DFT results

HSE06 with spin–orbit coupling gives TaS5 (P21/m) a undoped Seebeck coefficient with scattering by density of states (300 K) of -12 μV/K, a undoped Seebeck coefficient with scattering by density of states (600 K) of -11 μV/K and a undoped Seebeck coefficient with scattering by density of states (900 K) of -4 μV/K.
r²SCAN predicts that Tl$_2$Ru$_2$O$_7$ pyrochlore has a net moment of 0.00 μB/atom.
r²SCAN gives Mn$_2$Rh$_3$Ir$_2$ (C2/m, No. 12) a sizes of spin moments (with spin-orbit coupling, Mn) of 3.61 μB.
HSE predicts that Fe incorporated on the Si site in melt-quenched amorphous N-Si (42.9 at.% Si, balance N) (mean across sites) (remark: this method missed its lab check in oxides; a learned potential made the glass) has a vertical level above valence band (charge -1 to -2) of 3.27 eV, a vertical level below conduction band (charge -1 to -2) of 0.94 eV, a vertical level above valence band (charge -2 to -1) of 1.71 eV and a vertical level below conduction band (charge -2 to -1) of 2.50 eV.
Experiment gives WS2 (R3m) at ambient pressure a volume of 17.74 Å³/atom (diffraction). HSE06+D3 predicts that WS$_2$ (P$\bar{6}$m2, No. 187) (at p = 1 GPa) has a volume of 18.0 Å³/atom.
r²SCAN predicts that Mg$_3$Rh$_5$ (Cmmm, No. 65) (remark: metallic, and in good metals electrons carry most of the heat) has a bulk over shear modulus of 2.60, a longitudinal sound speed of 5.24 km/s, a transverse sound speed of 2.64 km/s, a mean sound speed of 2.96 km/s, a Debye temperature of 362 K and a minimum lattice thermal conductivity of 0.99 W/(m K).
r2SCAN+rVV10 with HSE06 band edges gives Pnma MoO3(100) on P4/nmm SnO(001) a valence offset (film less substrate) of -2.58 eV and a conduction offset (film less substrate) of 0.38 eV.
r²SCAN predicts that BaSiTeO$_6$ (P$\bar{3}$1c, No. 163) (T = 600 K) has a frequency below which heat is carried (50%) of 80 cm-1 and a frequency below which heat is carried (90%) of 249 cm-1.
GAM predicts that Fe$_2$NiPdTe$_8$ (C2/m, No. 12) (using the Fe$_2$PdPtTe$_8$ cell parameters) has a computed band gap of 0.00 eV.
r2SCAN+U gives akatoreite (Mn$_9$Al$_2$Si$_8$O$_{24}$(OH)$_8$) a Curie Weiss temperature of -46 K.
GGA-PBEsol predicts that AgYScAl (F$\bar{4}$3m, No. 216) has an energy of formation of -0.36 eV/atom.
r²SCAN predicts that Ba$_3$Sn$_2$Sb$_4$ (C2/c, No. 15) has a r2SCAN gap without the coupling of 0.42 eV.
r²SCAN gives RhZn$_2$Al (I$\bar{4}$m2, No. 119) a resistivity times mean free path along worst axis of 17.4 ×10⁻¹⁶ Ω m².
MACE-MPA-0+D3(BJ) (machine-learned potential) predicts that S incorporated on the O sublattice in K$_2$H$_6$PbO$_6$ (R$\bar{3}$, No. 148) (substituted fraction x = 1/24) has a substitution energy of 2.55 eV.
rev-vdW-DF2 gives Ge3TeSSe4 (P3m1, #156) (fixed Pt3TeSSe4 cell) a reflectance at 589 nm of 78.47 %, a refractive index at 589 nm of 1.589, an extinction coefficient at 589 nm of 4.776, a refractive index at 193 nm of 1.077 and an extinction coefficient at 193 nm of 1.589.
r2SCAN with spin–orbit coupling predicts that n-type carriers in Sr$_6$ScGa(BO$_3$)$_6$ (R$\bar{3}$, No. 148) (remark: The electrons are so heavy that they may hop rather than move in bands, which the calculation assumes) has a highest power factor over relaxation time (300 K) of 1.7 ×10¹⁰ W/(m K² s), a highest power factor over relaxation time (600 K) of 1.1 ×10¹⁰ W/(m K² s) and a highest power factor over relaxation time (900 K) of 1.1 ×10¹⁰ W/(m K² s).
HSE gives In incorporated on the Ga site in melt-quenched amorphous O$_{0.6}$Ga$_{0.4}$ (mean across sites) (remark: this method failed its lab check; a learned potential made the glass; only 3 of 6 sites gave a value; often metastable) a transition level above valence band (0/-1) of 4.79 eV, a transition level below conduction band (0/-1) of -1.07 eV, a transition level above valence band (-1/-2) of 3.33 eV and a transition level below conduction band (-1/-2) of 0.39 eV.
HSE predicts that MgScAgNi (F-43m) (remark: without LO-TO splitting) has a top optical phonon of 262 cm-1.
r2SCAN+rVV10 gives C$_9$H$_{10}$Br$_2$N$_2$O$_3$ (P$\bar{1}$, No. 2) a volume of 10.9 Å³/atom.
r2SCAN+rVV10 with HSE06 band edges gives Ce incorporated on the In sublattice in InAlSb$_2$ (I$\bar{4}$2d, No. 122) a unpaired electrons (charge 0) of 1.
r2SCAN+rVV10 predicts that RbKMnS3 (P-1) has a hole mass (along c) of 3.7 m_e and a hole mass (at 2° from [1−10]) of 14 m_e.
r²SCAN gives Eu$_2$H$_3$I (P$\bar{3}$m1, No. 164) an electron mass (in the ab plane) of 0.73 m_e and an electron mass (along c) of 0.48 m_e.
r²SCAN gives Ni incorporated on the Co sublattice in marcasite-type CoSe$_2$ (substituted fraction x = 1/8) a substitution energy of 0.04 eV.
r²SCAN predicts that the (0001) surface of BaPt5 (P6/mmm) (ending in half a plane of BaPt2 over 3 Pt) has a surface energy of 1.80 J/m2.